formula; symmetry; system; expt.; functional; result
Ti3Al5; I4/mmm; -; -; r2SCAN; "Re(ε) at 633 nm -1.3; imaginary part of the dielectric constant at a wavelength of 633 nm 24"
Eu5SiO4Cl6; C2/c; -; volume 21.33 Å³/atom (diffraction); r2SCAN; volume per atom 21.0 A^3/atom
Mg2SiO4; Pmma, No. 51; -; Mg2SiO4 (orthorhombic, Pnma): density 3.21 g/cm³ (298 K); r2SCAN; "density 3.51 g/cm³; energy relative to competing phases 45 meV atom⁻¹; E_coh per atom 5.81 eV atom⁻¹"
CaAl2O4; P21/m, No. 11; -; CaAl2O4 (P21/c): volume 12.76 Å³/atom (diffraction); r2SCAN+rVV10; volume per atom 10.3 A^3/atom
GaPoBr; Pnnm, No. 58; -; -; r2SCAN+rVV10; "Bader volume averaged over Ga sites 18.5 Å^3; Bader volume averaged over Po sites 40.1 Å^3; Bader volume averaged over Br sites 37.3 Å^3"
Sb4Se3; R-3m; holes; -; HSE06 + spin-orbit coupling; "max. power factor/τ (T = 300 K) 11 ×10¹⁰ W/(m K² s); max. power factor/τ (T = 600 K) 27 ×10¹⁰ W/(m K² s); max. power factor/τ (T = 900 K) 30 ×10¹⁰ W/(m K² s)"
Ni2VPO7; Cm, No. 8; -; -; HISS; "hole effective mass (harmonic mean over directions) 1.423 m_e; largest on-site spin moment 1.785 μ_B"
CrB-type NbB; -; -; -; r2SCAN; "ε_2^inter(0.5 eV) 36; ε_2^inter(0.75 eV) 36; ε_2^inter(1 eV) 33; ε_2^inter(1.25 eV) 33; ε_2^inter(1.5 eV) 29; ε_2^inter(2 eV) 21"